DFT results

Calculations on Mg₈Pt₄B (Fd3̄m) with DFT (r2SCAN) yield a mass density of 7.13 g/cc, an energy relative to competing phases of -11 meV per atom, a cohesion energy of 3.98 eV/atom and a N(EF) of 0.20 per eV per atom.
Calculations on NiB (I4₁/amd) with DFT (r2SCAN) yield a G-modulus of 114 GPa and a Young's modulus E of 300 GPa.
With HSE (33% exact exchange) defect energies in mass action, we obtain for ZnTe:Ag ([Ag] = 10^16.9 cm⁻³, growth temperature 620 °C, anion share 1) a log₁₀(p/cm⁻³) of 16.93 and a dopant supersaturation of -0.705 eV.
With r²SCAN+rVV10, we obtain for Ca2AsN3 (C2/m) a ΔEf of -0.48 eV/atom.
With PET-OMAD-S (machine-learned potential), we obtain for MgAgSb (F4̄3m) (at 6 GPa) a longitudinal sound speed in the polycrystalline material of 4.180 km/s, a polycrystalline shear wave velocity of 1.756 km/s and a Debye characteristic temperature from elastic data of 214.8 K. In the lab, MgAgSb (I-4c2) at ambient pressure shows a longitudinal speed of sound of 3.36 km/s and a transverse speed of sound of 1.715 km/s.
Calculations on Sr₂LaInS₄ (Cmmm) with r²SCAN+rVV10 yield a mass density of 4.15 g/cc, an energy relative to competing phases of 89 meV per atom and a cohesion energy of 4.93 eV/atom.
With DFT (r2SCAN), we obtain for KNi₂As₂ (I4/mmm) a net magnetic moment μ of 0.00 μB per atom.
Calculations on calcite-type MgCO₃ with DFT (PBEsol) yield a frequency of the lowest Γ-point optical mode (negative values denote imaginary frequencies) of 213.2 cm⁻¹, an average κL at 300 K of 16.01 W m-1 K-1, a κL (⊥ c, 300 K) of 16.03 W m-1 K-1, a κL,c(300 K) of 15.99 W m-1 K-1 and a directionally averaged lattice thermal conductivity at 300 K without isotope scattering of 16.36 W m-1 K-1. In experiments on it, the thermal conductivity is 5.83 W/(m K) (magnesite), the thermal conductivity is 7.95 W/(m K) (polycrystal, 99% dense, 308 K, measured on a machined disk) and the thermal conductivity is 7.32 W/(m K) (polycrystal, 99% dense, 308 K, steady state).
With r²SCAN+rVV10, we obtain for CsPb₂Br₅ (P2₁/c) a computed electronic band gap of 3.44 eV. Experimentally, CsPb2Br5 (tetragonal layered, I4/mcm) has an optical gap of 3.4 eV (single crystal, UV-vis absorption).
Calculations on a neutral native oxygen interstitial (Oᵢ) in Hf₃ZrO₈ (Pmm2) (cell size N_atoms = 24) with HSE06@PBE yield a computed largest energy gap near the Fermi level of 6.157 eV and a computed ε(lowest unoccupied) − ε(highest occupied) of 6.157 eV.
With DFT (r2SCAN), we obtain for RbTaMoO₆ (P1) an atomic volume of 15.6 Å³/atom.
With DFT (r2SCAN), we obtain for SrRh₂ (P6₃/mmc) an atomic volume of 18.9 Å³/atom.